DFT results

Q: What does PBEsol+DMFT give for VAu2 (space group P6/mmm) (remark: not the ground state)?
A: The Sommerfeld coefficient γ is 16.446 mJ/(mol K²).

Q: What does r2SCAN meta-GGA give for CsSnF3 (space group Pnma)?
A: The constant-volume heat capacity at 50 K is 52.0 J/(mol K), the constant-volume heat capacity at 100 K is 82.5 J/(mol K), the constant-volume heat capacity at 200 K is 106.5 J/(mol K), the constant-volume heat capacity at 298 K is 115.0 J/(mol K), the constant-volume heat capacity at 600 K is 122.0 J/(mol K) and the constant-volume heat capacity at 1000 K is 123.5 J/(mol K).

Task: estimate the PBEsol+DMFT result for ZrTiC2 (space group No. 123).
Answer: Sommerfeld coefficient γ 1.460 mJ/(mol K²)

Task: estimate the r²SCAN+U result for VSb3(PO4)6 (space group P1).
Answer: constant-volume heat capacity at 50 K 71 J/(mol K), constant-volume heat capacity at 100 K 204 J/(mol K), constant-volume heat capacity at 200 K 411 J/(mol K), constant-volume heat capacity at 298 K 537 J/(mol K), constant-volume heat capacity at 600 K 724 J/(mol K) and constant-volume heat capacity at 1000 K 796 J/(mol K)

Q: What does r2SCAN meta-GGA give for Ca2Pd2P (space group No. 71)?
A: The E_hull is 101 meV per atom, the cohesive energy of the solid is 4.04 eV atom⁻¹, the N(E_F) is 0.20 per eV per atom, the bare Sommerfeld coefficient is 2.35 mJ/(mol K²) and the ρ is 5.38 g/cm³.

Task: estimate the r2SCAN meta-GGA result for Na3CrPu3S8 (space group No. 166).
Answer: E_hull 25 meV per atom, cohesive energy of the solid 4.39 eV atom⁻¹, N(E_F) 0.52 per eV per atom, bare Sommerfeld coefficient 18.3 mJ/(mol K²), ρ 5.16 g/cm³ and energy of formation including the spin-orbit interaction -1.714 eV atom⁻¹

Q: What does r²SCAN+rVV10 give for InSnSe (space group No. 164)?
A: The E_hull is 86 meV per atom, the cohesive energy of the solid is 3.30 eV atom⁻¹, the N(E_F) is 0.07 per eV per atom, the bare Sommerfeld coefficient is 0.48 mJ/(mol K²), the ρ is 5.49 g/cm³ and the energy of formation including the spin-orbit interaction is -0.363 eV atom⁻¹.

Task: estimate the r2SCAN meta-GGA result for LaIr2Ge2 (space group P4/nmm).
Answer: constant-volume heat capacity at 50 K 46.0 J/(mol K), constant-volume heat capacity at 100 K 88.0 J/(mol K), constant-volume heat capacity at 200 K 113.0 J/(mol K), constant-volume heat capacity at 298 K 119.0 J/(mol K), constant-volume heat capacity at 600 K 123.5 J/(mol K) and constant-volume heat capacity at 1000 K 124.0 J/(mol K)

Task: estimate the r2SCAN meta-GGA result for alpha-BaB2O4.
Answer: phonon contribution to the entropy (T = 50 K) 15.4 J/(mol K), phonon contribution to the entropy (T = 100 K) 44.8 J/(mol K), phonon contribution to the entropy (T = 200 K) 93.8 J/(mol K), phonon contribution to the entropy (T = 298 K) 131.6 J/(mol K), phonon contribution to the entropy (T = 600 K) 219.1 J/(mol K) and phonon contribution to the entropy (T = 1000 K) 297.5 J/(mol K)

Task: estimate the r2SCAN meta-GGA result for VW3B4 (space group Pmm2).
Answer: E_hull 7 meV per atom, cohesive energy of the solid 7.20 eV atom⁻¹, N(E_F) 0.41 per eV per atom, bare Sommerfeld coefficient 7.76 mJ/(mol K²), ρ 13.38 g/cm³ and energy of formation including the spin-orbit interaction -0.515 eV atom⁻¹

Task: estimate the r2SCAN meta-GGA result for amorphous Fe0.76Ta0.13W0.11 (remark: a learned potential made the glass).
Answer: vibrational entropy at 300 K 3.80 k_B per atom and zero-point energy (ZPE) 34.3 meV per atom

Task: estimate the r2SCAN meta-GGA result for Ca2Cu15Zn2 (space group No. 166).
Answer: E_hull 17 meV per atom, cohesive energy of the solid 3.54 eV atom⁻¹, N(E_F) 0.36 per eV per atom, bare Sommerfeld coefficient 16.0 mJ/(mol K²) and ρ 7.40 g/cm³

Q: What does r2SCAN meta-GGA give for IrPdB (space group No. 43)?
A: The phonon contribution to the entropy (T = 50 K) is 8.7 J/(mol K), the phonon contribution to the entropy (T = 100 K) is 27.9 J/(mol K), the phonon contribution to the entropy (T = 200 K) is 60.3 J/(mol K), the phonon contribution to the entropy (T = 298 K) is 84.3 J/(mol K), the phonon contribution to the entropy (T = 600 K) is 132.0 J/(mol K) and the phonon contribution to the entropy (T = 1000 K) is 168.9 J/(mol K).

Q: What does r²SCAN, harmonic, at constant volume give for KPt4Ge2 (space group P42/mnm)?
A: The isochoric heat capacity at 298 K from r2SCAN harmonic lattice dynamics is 168.0 J/(mol K).

Task: estimate the r2SCAN meta-GGA result for C14 Laves phase ZrRe2.
Answer: E_hull 0.0 meV per atom, cohesive energy of the solid 7.34 eV atom⁻¹, N(E_F) 0.76 per eV per atom, bare Sommerfeld coefficient 5.37 mJ/(mol K²), ρ 14.78 g/cm³ and energy of formation including the spin-orbit interaction -0.423 eV atom⁻¹
As measured, it has a Sommerfeld coefficient of 12.9 mJ/(mol K²) (at low temperatures, from the heat capacity, on a polycrystal).

Task: estimate the r2SCAN meta-GGA result for CaRuZn (space group No. 74).
Answer: E_hull 0.0 meV per atom, cohesive energy of the solid 3.47 eV atom⁻¹, N(E_F) 0.53 per eV per atom, bare Sommerfeld coefficient 3.72 mJ/(mol K²) and ρ 6.36 g/cm³

Task: estimate the r2SCAN meta-GGA result for NiPt3 (space group No. 123).
Answer: E_hull 3 meV per atom, cohesive energy of the solid 5.52 eV atom⁻¹, N(E_F) 0.70 per eV per atom, bare Sommerfeld coefficient 6.64 mJ/(mol K²), ρ 18.78 g/cm³ and energy of formation including the spin-orbit interaction -0.087 eV atom⁻¹

Task: estimate the PBEsol+DMFT result for orthorhombic RuB2 (+1% biaxial strain parallel to (100), zero out-of-plane strain).
Answer: Sommerfeld coefficient γ 1.461 mJ/(mol K²)
When RuB2 (Pmmn) is measured, the Sommerfeld coefficient is 1.65 mJ/(mol K²) (from 0.085 to 3 K, from the heat capacity, on a polycrystal).

Task: estimate the harmonic phonons in HSE06 (as a correction to r²SCAN's) result for Li2PdO3 (space group No. 12).
Answer: vibrational entropy at 298 K (HSE06) 94.2 J/(mol K), lattice heat capacity at 298 K from HSE06 harmonic phonons 111.6 J/(mol K), HSE06 ratio of the top to the bottom of the first phonon gap (1 if gapless) 1, maximum HSE06 phonon frequency at Γ (no NAC) 613 cm^-1, HSE06 most negative phonon frequency (0 if no imaginary modes) 0 cm^-1 and lowest HSE06 optical phonon frequency at Γ (negative if imaginary) 161 cm^-1

Task: estimate the r2SCAN meta-GGA result for Cu4Au3Al4 (space group I4/mmm).
Answer: E_hull 44 meV per atom, cohesive energy of the solid 3.92 eV atom⁻¹, N(E_F) 0.22 per eV per atom, bare Sommerfeld coefficient 5.6 mJ/(mol K²), ρ 10.18 g/cm³ and energy of formation including the spin-orbit interaction -0.282 eV atom⁻¹

Task: estimate the r²SCAN+rVV10 result for amorphous Si0.65B0.27Al0.08O1.82 (remark: a learned potential made the glass; the cells have voids).
Answer: vibrational entropy at 300 K 1.68 k_B per atom and zero-point energy (ZPE) 110 meV per atom

Q: What does r²SCAN+rVV10 give for Y7C2Bi3 (space group No. 65)?
A: The E_hull is 47 meV per atom, the cohesive energy of the solid is 5.21 eV atom⁻¹, the N(E_F) is 0.57 per eV per atom, the bare Sommerfeld coefficient is 16.1 mJ/(mol K²), the ρ is 7.15 g/cm³ and the energy of formation including the spin-orbit interaction is -0.727 eV atom⁻¹.

Task: estimate the r2SCAN meta-GGA result for VPt (space group No. 123).
Answer: E_hull 41 meV per atom, cohesive energy of the solid 5.81 eV atom⁻¹, N(E_F) 0.64 per eV per atom, bare Sommerfeld coefficient 3.04 mJ/(mol K²), ρ 14.38 g/cm³ and energy of formation including the spin-orbit interaction -0.634 eV atom⁻¹

Task: estimate the r2SCAN meta-GGA result for YMg3Zn4 (space group No. 123).
Answer: E_hull 56 meV per atom, cohesive energy of the solid 2.08 eV atom⁻¹, N(E_F) 0.43 per eV per atom, bare Sommerfeld coefficient 8.16 mJ/(mol K²) and ρ 4.71 g/cm³